DFT results

r2SCAN+rVV10 run on gamma-GaSe (R3m), at 600 K finished: median v_g (heat carriers, highest-κ direction) = 1.9 km/s, median relaxation time τ of the heat carriers in the direction of maximum thermal conductivity = 20 ps
r2SCAN+U+rVV10 run on tetragonal CsRb₂CuCl₅ (#97) finished: volume = 30 Å3/atom
PET-OMat-S (machine-learned potential) run on cubic ordered V₃Ge₀.₅Si₀.₅ (#200) finished: volume = 13 Å3/atom
HSE06 run on I-42d CuInS2(110) on F-43m GaAs(110) finished: valence band offset ΔE_v (positive if lower in GaAs) = -0.48 eV
r²SCAN run on rhombohedral Ba₂AcNbO₆ (#148) finished: Ba-site V_zz = 7.60 ×10²¹ V/m², Ba quadrupolar asymmetry parameter η_Q = 0.00, absolute value of the nuclear quadrupole coupling constant of barium = 43.4 MHz, highest pure quadrupole resonance frequency of barium = 21.7 MHz, Ac-site V_zz = 25.3 ×10²¹ V/m², Ac quadrupolar asymmetry parameter η_Q = 0.00
PET-OMat-S (machine-learned potential) run on tetragonal NbRh₃Ga₂ (#123) finished: single-crystal elastic constant C44 = 96.99 GPa, VRH Poisson's ratio = 0.304, polycrystalline longitudinal sound velocity = 5.527 km/s, shear sound speed (polycrystalline) = 2.936 km/s, elastic-constant Debye temperature T_D = 399.4 K
r²SCAN run on tetragonal silver metaborate (AgBO₂) (#122) finished: Ag RMS displacement per axis at 298 K = 0.086 angstrom, B RMS displacement per axis at 298 K = 0.065 angstrom, O RMS displacement per axis at 298 K = 0.074 angstrom
MACE-MPA-0 (machine-learned potential) run on Pb3CdS4 (P4/mmm), P4mm order finished: E − E(P4/mmm ordering) = 0.000 meV atom⁻¹
r2SCAN+SOC run on orthorhombic ZnV₂S₄ (#46) finished: spin magnetization μ₀M = 0.37 T
r2SCAN+rVV10 run on amorphous Ge41S22Te20Se17 (remark: a learned potential made the glass) finished: material density = 4.408 g/cm³, Young's modulus = 26.249 GPa, average coordination number = 2.797, mean bond length = 2.447 angstrom, formation energy E_f = -0.122 eV/atom
r2SCAN with HSE06 band edges run on orthorhombic anhydrous magnesium sulfate (MgSO₄) (#62), Cuᵢ, growth conditions giving the lowest defect formation energy (remark: further charges may be stable) finished: defect formation energy of the +2 charge state for E_F at the valence band edge = -3.53 eV, defect formation energy of the +1 charge state for E_F at the valence band edge = -1.59 eV, defect formation energy of the 0 charge state for E_F at the valence band edge = 5.06 eV, defect formation energy of the -1 charge state for E_F at the valence band edge = 10.00 eV
r2SCAN+SOC run on rhombohedral Sr₆P₃N (#148), electrons in the conduction band finished: thermopower at 300 K for a doping level of 1e+18 cm⁻³ = -326 uV/K, thermopower at 300 K for a doping level of 1e+19 cm⁻³ = -146 uV/K, thermopower at 300 K for a doping level of 1e+20 cm⁻³ = -41 uV/K
r²SCAN run on monoclinic Y₇Co₃ (#4) finished: enthalpy of formation = 0.0 eV/atom
r2SCAN+rVV10 with HSE06 band edges run on BaHgSe2 (Pmc21), Ba vacancy, site 2a at 0 0.39 0.32 finished: ZPL energy for electron capture by the +2 charge state = 0.81 eV, reorganisation energy λ for electron capture by a centre of charge +2 = 0.90 eV, average phonon energy ⟨ħω⟩ for electron trapping at a defect of charge +2 = 7 meV, lower-bound Huang-Rhys factor for capture of an electron by the defect with charge +2 = 127.0, classical nonradiative multiphonon (NMP) barrier for electron capture in charge state +2 = 0.00 eV
HSE06 run on triclinic Mg₃Fe₄V₆O₂₄ (#2), (010) surface plane, O (out of FeO₃) termination above FeO₂ (out of FeO₃) and V, from the bulk band edges finished: VBM depth below vacuum = 8.5 eV
r²SCAN run on monoclinic Lu₃BiO₃ (#12) finished: ΔE_hull = 45 meV atom⁻¹, cohesive energy = 6.37 eV/atom, D_calc = 10.52 g/cm³, formation energy per atom including spin-orbit coupling = -2.959 eV/atom
Boltzmann equation in r2SCAN+rVV10 run on hexagonal zinc telluride (#186), temperature: 300 finished: lattice thermal conductivity (κ_xx + κ_yy + κ_zz)/3 at 300 K (r2SCAN, BTE) = 17.09 W/m-K, κ_lat along the lowest-conductivity axis (T = 300 K, BTE, r²SCAN) = 16.97 W/m-K, anisotropy factor κ_lat(max)/κ_lat(min) at T = 300 K from the BTE with the r2SCAN meta-GGA = 1.02, mean ratio of phonon line width to phonon frequency at 300 K (DFT-BTE, r2SCAN) = 1.00 %, proportion of κ_L due to wave-like phonon tunnelling at 300 K (Boltzmann equation, r2SCAN) = 0.00 %; vs lab value: ZnTe (F-43m): thermal conductivity = 18 W/(m K) (300 K)
r²SCAN run on tetragonal YMnIrGe₂ (#119) finished: largest on-site spin moment (sphere-integrated) = 3.51 Bohr magnetons
r²SCAN run on rhombohedral Zr₅C₃As₂ (#166) finished: D_calc = 6.76 g/cm³, energy relative to the most stable decomposition products = 16 meV atom⁻¹, cohesive energy = 6.82 eV/atom, total density of states (TDOS) at E_F = 0.39 per eV per atom
r2SCAN+rVV10 run on R-3m CuInO2(01-12) on Fm-3m PbSe(110) finished: work of separation W_sep = 1.02 J m⁻², shortest interatomic distance across the interface = 2.50 angstrom, interfacial dipole = 0.27 eV
r²SCAN run on tetragonal CoRh₄Al₅ (#123) finished: spectral reflectance R(λ) at 450 nm = 42 %, spectral reflectance R(λ) at 550 nm = 46 %, spectral reflectance R(λ) at 633 nm = 49 %, spectral reflectance R(λ) at 650 nm = 50 %
r2SCAN+SOC run on weberite strontium pyroantimonate finished: VB spin splitting = 0.00 meV, valence-band spin-splitting strength α_v = 0.00 eV Å, conduction band spin-splitting energy = 0.00 meV, k-linear conduction-band spin-splitting coefficient = 0.00 eV Å
PET-MAD-S 1.6+D3(BJ) (machine-learned potential) run on Bi2STeCl2 (P3m1), +1% uniaxial strain along [0001] finished: lowest ω_opt(Γ) (< 0 if imaginary) = 20.01 cm⁻¹
r2SCAN+rVV10 run on tetragonal Ag₂BeSiTe₄ (#82) finished: average self-force constant of Ag = 54 N/m, average self-force constant of Be = 95 N/m, average self-force constant of Si = 177 N/m, average self-force constant of Te = 126 N/m
HSE06+SOC run on trigonal AlGeP (#156), electrons in the conduction band finished: max. power factor/τ (T = 300 K) = 14 ×10¹⁰ W/(m K² s), max. power factor/τ (T = 600 K) = 40 ×10¹⁰ W/(m K² s), max. power factor/τ (T = 900 K) = 80 ×10¹⁰ W/(m K² s)
HSE06+SOC run on hexagonal Sr₂CuZn₂P₃ (#194), electrons in the conduction band finished: thermopower at 900 K for a doping level of 1e+18 cm⁻³ = -273 uV/K, thermopower at 900 K for a doping level of 1e+19 cm⁻³ = -498 uV/K, thermopower at 900 K for a doping level of 1e+20 cm⁻³ = -316 uV/K, thermopower at 900 K for a doping level of 1e+21 cm⁻³ = -144 uV/K
HSE06 run on rhombohedral zinc hexafluorostannate (ZnSnF₆) (#148), V_Zn (remark: further charges may be stable) finished: (0/2-) CTL above the VBM = 1.73 eV, (0/2-) CTL below the CBM = 4.63 eV
r2SCAN+SOC run on monoclinic LiRaVF₆ (#5) finished: spin magnetization μ₀M = 0.17 T
G0W0@r2SCAN run on hexagonal AgCd₃ (#187) finished: hot-electron lifetime at 2 eV (G0W0) = 18.4 fs, hot-electron inelastic mean free path at 2 eV calculated with G0W0 = 23.6 nm, hot-electron inelastic mean free path at 5 eV calculated with G0W0 = 4.7 nm, G0W0 hole lifetime at 2 eV = 11.8 fs, hot-hole inelastic mean free path λ_h at 2 eV from one-shot GW = 14.6 nm
r2SCAN+U run on SrVO3 (P-1) finished: isochoric specific heat capacity (298 K) = 0.516 J/g·K
HSE06+SOC run on tetragonal AgCd₂GaS₄ (#121), valence-band holes finished: max. power factor/τ (T = 300 K) = 16 ×10¹⁰ W/(m K² s), max. power factor/τ (T = 600 K) = 39 ×10¹⁰ W/(m K² s), max. power factor/τ (T = 900 K) = 53 ×10¹⁰ W/(m K² s)
r²SCAN run on rhombohedral Na₄BiPu₃S₈ (#166) finished: Pu-projected spin moment magnitude from a calculation with spin-orbit coupling = 4.57 Bohr magnetons, net spin moment with SOC = 14.55 μB per formula unit